Computed values

Bi3 La2 Sn1 Zn1 (P-4m2)
functional: DFT-PBEsol
net moment: 0.0 μB per atom

Ag3 Cs4 F12 K1 (I4/mmm)
functional: DFT (r2SCAN)
volume: 19 Å³ per atom

As1 Pt1 Sm1 (P63/mmc)
functional: DFT (r2SCAN)
shear modulus: 51.3 GPa
Young's modulus: 135 GPa
Poisson ratio: 0.31
density: 11.1 g/cm³
hydrostatic bulk modulus: 114 GPa
universal anisotropy index: 0.25

zinc monoarsenide (001) [Pbca] with a Pd3B(010) [Pnma] overlayer, lattice match 2
functional: r2SCAN+rVV10
shortest distance across: 2.42 Å
interface dipole: -0.244 eV

NaGdRe4O16·4H2O (P-4n2)
functional: DFT (r2SCAN)
other spins edge below the valence band top: 0.00 eV
other spins edge above the conduction band bottom: 0.01 eV

Bi2 Pd1 (Pa-3)
functional: DFT (LDA)
energy of formation: -0.2 eV per atom

Cu2 Mg1 Si1 Te4 (I-42m), electron carriers
functional: r2SCAN + spin-orbit coupling
remark: The undoped crystal's own electrons and holes change the coefficient by 10 μV/K or more up to 10¹⁸ per cm³ at 900 K, and the second set's often at heavier doping and lower temperature too. Those values hang on the gap, and on giving electrons and holes the same relaxation time. r2SCAN usually makes a gap too narrow. HSE06 gives these bands a gap of 1.37 eV
highest power factor over relaxation time (300 K): 7.9 ×10¹⁰ W/(m K² s)
highest power factor over relaxation time (600 K): 22 ×10¹⁰ W/(m K² s)
highest power factor over relaxation time (900 K): 35 ×10¹⁰ W/(m K² s)

As1 Cl1 Hg3 O4 (P213)
functional: DFT (r2SCAN)
density: 8.50 g/cm³

pyrochlore Nd2Tc2O7, at 300 K
functional: DFT (r2SCAN)
median free path (heat carriers): 66 nm
median speed (heat carriers): 3.3 km/s
median lifetime (heat carriers): 13 ps

calcium orthogermanate (100) [Pnma] on top of lithium zinc nitride (100) [F-43m]
functional: r2SCAN+rVV10 with HSE06 band edges
valence offset (film less substrate): -3.57 eV
conduction offset (film less substrate): -0.02 eV

Br6 Cd2 Sn1 (C2/m)
functional: r2SCAN+rVV10
hole mass (along c): 0.65 m_e
hole mass (along b): 1.7 m_e
hole mass (normal to the bc plane): 29 m_e

4H-silicon carbide, pair made of C on the Si site and a F-on-C substitution
functional: hybrid DFT (HSE06)
transition level above valence band (0/-1): 2.87 eV
transition level below conduction band (0/-1): 0.27 eV
transition level above valence band (-1/-3): 3.13 eV
transition level below conduction band (-1/-3): 0.01 eV

K1 Se3 Tl1 (Cmc21)
functional: OFR2
calculated band gap: 0.4 eV

indium sulfide (I41/amd), H interstitial defect, in the growth that favours it most
functional: r2SCAN with HSE06 band edges
formation energy with Fermi level at valence band top (charge +1): -0.64 eV
formation energy with Fermi level at valence band top (charge 0): 1.21 eV
formation energy with Fermi level at valence band top (charge -1): 3.73 eV

Zn3FeCr8S16 (R3m), at 600 K
functional: DFT (r2SCAN)
lattice thermal conductivity within one 100 nm grain (a): 4.0 W/(m K)
lattice thermal conductivity within one 100 nm grain (b): 4.0 W/(m K)
lattice thermal conductivity within one 100 nm grain (c): 4.2 W/(m K)

fluorite titanium dioxide
functional: PET-OMat-S (machine-learned potential)
lowest optical phonon at the zone centre (negative if imaginary): -48.49 cm⁻¹

ammonium tetrafluoroaluminate (P42/mbc), (100) slab, outermost layer F, subsurface H
functional: r2SCAN+rVV10
filled surface states above valence top: 0.58 eV
empty surface states below conduction bottom: 0.12 eV
tensile surface stress averaged over directions: 0.8 N/m

Ba1 Pu4 S8 (C2/m)
functional: r2SCAN+rVV10
calculated band gap with spin-orbit coupling: 0.00 eV

Ir1 P1 Sr2 (Amm2)
functional: r2SCAN+rVV10
reflectance (450 nm): 44 %
reflectance (550 nm): 45 %
reflectance (633 nm): 40 %
reflectance (650 nm): 39 %

Al1 As3 In2 (P6322)
functional: HISS
bulk modulus: 83 GPa

barium magnesium niobate (11-20) [P-3m1] with a Cu2SiS3(010) [Cc] overlayer
functional: r2SCAN+rVV10
work of separation: 1.06 J/m²
shortest distance across: 1.64 Å
interface dipole: 2.14 eV

TbNiIn2 (Cmcm)
functional: DFT (r2SCAN)
shear modulus: 45.1 GPa
Young's modulus: 116 GPa
Poisson ratio: 0.28
density: 9.01 g/cm³
hydrostatic bulk modulus: 89.1 GPa
universal anisotropy index: 0.90

Be2 Cl6 Hg1 Tl2 (P-1)
functional: r2SCAN+rVV10
calculated least direct gap with spin-orbit coupling: 3.28 eV

Fe1 O6 Rh1 Sb1 (P-31c)
functional: r2SCAN+U
resistivity times mean free path along worst axis: 105 ×10⁻¹⁶ Ω m²
spin polarisation of current: -100 %

BaAuGe3 (I4mm)
functional: DFT (r2SCAN)
nearest neighbours (Au–Ge): 2.63 Å
nearest neighbours (Ba–Ge): 3.45 Å

Ge1 Mn6 V5 (Cmmm)
functional: DFT (r2SCAN)
magnetisation: 0.37 T
spin polarisation at Fermi level: 64 %

CeNiUO6 (P-31c)
functional: r2SCAN+U
volume: 14 Å³ per atom

Mo4 P6 Ta1 W1 (P1), neutral P monovacancy (site 1 of 2), 36-atom cell
functional: DFT (r2SCAN)
density of states within about 0.4 eV of the Fermi level: 0.496 states/eV per atom

In1 O1 Sc3 (Pm-3m)
functional: HISS+SOC
density of states within about 0.2 eV of the Fermi level: 0.574 states/eV per atom

Bi1 O2 Rb1 (C2/c), at 300 K
functional: DFT (r2SCAN)
lattice thermal conductivity: 2.0 W/(m K)
isotopically pure lattice thermal conductivity: 2.0 W/(m K)
lattice thermal conductivity in 100 nm grains: 1.4 W/(m K)
lattice thermal diffusivity: 1.2 mm²/s
isochoric heat capacity: 1.70 MJ/(m³ K)
heat capacity weighted anharmonic linewidth percent of frequency: 4.6

Sr2InTaO6 (C2/m), S substituting for O (3-fold site), 1 in 24
functional: GW (G₀W₀@r2SCAN)
calculated widest gap near the Fermi level: 5.302 eV
calculated gap between filled and empty levels: 5.302 eV
experiment: undoped Sr2InTaO6 (P21/c): band gap 3.84 eV (powder, diffuse reflectance)

BABF (P-62c), H interstitial defect
functional: hybrid DFT (HSE06)
transition level above valence band (+1/-1): 4.90 eV
transition level below conduction band (+1/-1): 3.40 eV